Computed values

DFT-r2SCAN gives CaSrSb in I4/mmm a bulk elastic modulus of 31 GPa.
r²SCAN+rVV10 gives rhombohedral Ba2CuAg in R3m, #160 a shortest Cu–Ag bond length of 2.66 Å, a shortest Ba–Ag bond length of 3.38 Å and a shortest Ba–Cu bond length of 3.38 Å.
DFT-r2SCAN gives tetragonal Hf2Ni2Pd in P4/mbm, #127 a DOS at E_F of 0.61 per eV per atom.
DFT-r2SCAN predicts that tetragonal copper gallium oxide (CuGaO2) in I-42d, #122 has a DOS at E_F of 0.18 per eV per atom.
DFT-r2SCAN predicts that monoclinic InGa4Al in C2/m, #12 has a Fermi-level DOS projected onto In 5s orbitals (per eV per In atom) of 0.12, a Fermi-level DOS projected onto In 5p orbitals (per eV per In atom) of 0.23, a Fermi-level DOS projected onto Ga 4s orbitals (per eV per Ga atom) of 0.077, a Fermi-level DOS projected onto Ga 4p orbitals (per eV per Ga atom) of 0.30 and a Fermi-level DOS projected onto Al 3p orbitals (per eV per Al atom) of 0.22.
r²SCAN+U gives rhombohedral SrBiMnFeO6 in R3, #146 (evaluated at temperature T = 300 K) a median free path of the heat carriers of 49 nm, a v_median of heat-carrying phonons of 3.1 km s⁻¹ and a median τ_ph (heat carriers) of 12 ps.
DFT-HSE06 predicts that trigonal platinum disulfide (PtS2) in P-3m1, #164 has a total magnetic moment per atom of 0.00 Bohr magnetons per atom.
DFT-r2SCAN gives monoclinic Zr2TiPd4As4 in Pm, #6 a Fermi-level DOS projected onto Zr 4d orbitals (per eV per Zr atom) of 0.16, a Fermi-level DOS projected onto Ti 3d orbitals (per eV per Ti atom) of 0.36, a Fermi-level DOS projected onto Pd 4d orbitals (per eV per Pd atom) of 0.065, a Fermi-level DOS projected onto As 4s orbitals (per eV per As atom) of 0.003 and a Fermi-level DOS projected onto As 4p orbitals (per eV per As atom) of 0.068.
DFT (LDA) predicts that orthorhombic magnesium sulfate (MgSO4) in Pmn21, #31 has a calculated direct gap E_g,dir of 5.701 eV.
r²SCAN+rVV10 gives amorphous Zr56Y31Ta13 oxide (remark: a learned potential made the glass) a ρ of 5.838 g/cm3, an elastic modulus (E) of 132.929 GPa, a mean number of nearest neighbours around a cation of 6.441, an avg. bond length of 2.170 Å and a formation energy of -3.652 eV/atom.
DFT-r2SCAN predicts that Zr4C2P in Cmcm has an interband ε_2 at 3 eV of 12 and an interband ε_2 at 5 eV of 9.1.
DFT-r2SCAN predicts that tetragonal HfNbMo in I4mm, #107 has a mean Bader effective charge Q_B of Hf of 0.90 e, a mean Bader effective charge Q_B of Nb of 0.06 e and a mean Bader effective charge Q_B of Mo of -0.95 e.
DFT-HSE06 gives half-Heusler TmAuSn a σ/τ at zero doping and T = 300 K of 0.15 ×10¹⁸ per Ω m s, a σ/τ at zero doping and T = 600 K of 2.2 ×10¹⁸ per Ω m s and a σ/τ at zero doping and T = 900 K of 6.6 ×10¹⁸ per Ω m s.
DFT-HSE06 gives monoclinic MgV8O20 in Pm, #6 a max. abs. magnetic moment per V atom (within atomic spheres) of 0.68 μ_B and a max. abs. magnetic moment per O atom (within atomic spheres) of 0.10 μ_B.
DFT-HSE06 predicts that tetragonal Rb2UI5Cl in I4mm, #107 has a max. abs. magnetic moment per U atom (within atomic spheres) of 1.93 μ_B.
DFT-r2SCAN gives B19 AuCd in Pmma an unscreened plasma energy of the conduction electrons of 8.87 eV, a minimum unscreened plasma energy over polarizations of 8.68 eV, a LSPR quality factor −ε′/ε″ (λ = 633 nm) of 1.3, an absorptance averaged over the solar spectrum in the opaque limit of 16 %, a visible light transmittance of a 10 nm film of 23 % and an energy width ΔE of the hyperbolic window of 0.00 eV.
DFT-r2SCAN gives hexagonal La3Pt2CuIn3 in P-62m, #189 a v_F,rms of 0.46 ×10⁶ m/s, an Allen–Dynes logarithmically averaged phonon energy of 10 meV, a ħω̄_2 of 12 meV, a λ⟨ω²⟩ of 54 meV², a phonon energy at which the cumulative electron-phonon coupling λ(ω) reaches half its total of 10 meV and a maximum phonon energy of 22 meV.
DFT-r2SCAN gives monoclinic MnNi3Ga in C2/c, #15 a number of 3d electrons per manganese atom in filled states of 5.6, a band center ε_3d − E_F of occupied Mn states of -2.86 eV, a number of 3d electrons per nickel atom in filled states of 8.9, a band center ε_3d − E_F of occupied Ni states of -2.01 eV, a number of 4s electrons per gallium atom in filled states of 1.3 and a band center ε_4s − E_F of occupied Ga states of -7.77 eV.
r²SCAN+rVV10 gives B-ended aluminium diboride-type ScB2(11−21) with a CuZn(110) overlayer a work of interfacial separation per unit area of 3.22 J m⁻², a work of adhesion W_ad (at most 2γ_metal) of 3.22 J m⁻², an equilibrium wetting angle θ_eq of 7 ° and an interfacial spacing d of 1.44 Å.
DFT-r2SCAN predicts that Y5Pd2Ag in I4/mcm has a Fermi-level DOS projected onto Y 4d orbitals (per eV per Y atom) of 1.12, a Fermi-level DOS projected onto Pd 4d orbitals (per eV per Pd atom) of 0.13 and a Fermi-level DOS projected onto Ag 4d orbitals (per eV per Ag atom) of 0.060.
r²SCAN+rVV10 predicts that In3GaSb4 in I-42m has a vibrational free energy at 50 K of 22 meV/atom, a vibrational free energy at 100 K of 15 meV/atom, a vibrational free energy at 200 K of -12 meV/atom, a vibrational free energy at 298 K of -51 meV/atom, a vibrational free energy at 600 K of -213 meV/atom and a vibrational free energy at 1000 K of -487 meV/atom.
r²SCAN+rVV10 gives amorphous Al47Hf36W17 oxide (remark: a learned potential made the glass) a minimum thermal conductivity at 300 K (Cahill-Pohl model) of 0.95 W/m-K, a Cahill-Pohl lower limit to the thermal conductivity at high T of 1.1 W/m-K, a longitudinal elastic wave speed of 4.86 km s⁻¹ and a transverse acoustic velocity of 2.68 km s⁻¹.
r²SCAN+rVV10 predicts that tetragonal Ga2GeTe in I-42d, #122 has a total magnetic moment per atom of 0.00 Bohr magnetons per atom.
r²SCAN with spin–orbit coupling predicts that p-type conduction in orthorhombic bismuth indate (BiInO3) in Pcca, #54 has a S (600 K, doping 1e+18 cm⁻³) of 780 μV K⁻¹, a S (600 K, doping 1e+19 cm⁻³) of 581 μV K⁻¹, a S (600 K, doping 1e+20 cm⁻³) of 384 μV K⁻¹ and a S (600 K, doping 1e+21 cm⁻³) of 189 μV K⁻¹.
HSE12s gives neutral V_La in tetragonal La2Pd3AuAs4 in P-4m2, #115 (calculated in a cell of 30 atoms) an electronic DOS in a window of about ±0.4 eV centered on the Fermi energy of 0.309 states/eV per atom.
DFT-PBEsol gives rhombohedral Zr2Ir3Ga2 in R-3m, #166 (remark: doubtful: the cell is unstable against strain in DFT) a second-order elastic constant C11 of 263.6 GPa, a second-order elastic constant C12 of 167.7 GPa, a second-order elastic constant C13 of 124.0 GPa, a second-order elastic constant C33 of 286.2 GPa and a second-order elastic constant C44 of -2.99 GPa.
DFT-r2SCAN gives GdClF2 in Cmcm a m(Gd) of 6.89 μ_B.
DFT-r2SCAN predicts that Li2LaCeO2Se2 in P4mm has a mean Bader effective charge Q_B of Li of 0.87 e, a mean Bader effective charge Q_B of La of 2.06 e, a mean Bader effective charge Q_B of Ce of 2.04 e, a mean Bader effective charge Q_B of O of -1.34 e and a mean Bader effective charge Q_B of Se of -1.58 e.
Experiment gives PtSn2 (Fm-3m) a volume of 22.19 Å³/atom (diffraction). DFT-r2SCAN predicts that fluorite-type PtSn2 in Fm-3m, #225 has a mean atomic volume of 22.7 Å3/atom.
Measurements on Sn2Ta2O7 (Fd-3m) find a density of 8.33 g/cm³ (sukulaite, synthetic). DFT-r2SCAN predicts that pyrochlore Sn2Ta2O7 has an elastic shear modulus of 92.4 GPa, an elastic modulus (E) of 234 GPa, a Poisson ratio (ν) of 0.27, a mass density of 7.87 g/cm3, a bulk modulus of 166 GPa and an elastic anisotropy index Aᵁ of 0.12.
DFT-PBEsol predicts that CdRhNiHg in F-43m (on the lattice of CdRhNiIn) has a lowest Γ-point phonon frequency excluding acoustic modes (imaginary reported as negative) of 136.7 cm^-1.
DFT-r2SCAN predicts that cubic NbPt3 in Pm-3m, #221 (biaxially strained by +1% in the (001) plane, cell otherwise fixed) has an avg. NN distance r_NN of 2.824 Å, a smallest first-neighbour distance of niobium of 2.824 Å and a maximum distance from Nb to its first-shell neighbors of 2.838 Å.